Table 5. Atomic electron affinity of some elements
Element	EA (kJ/mol)
yttrium	30
chromium	65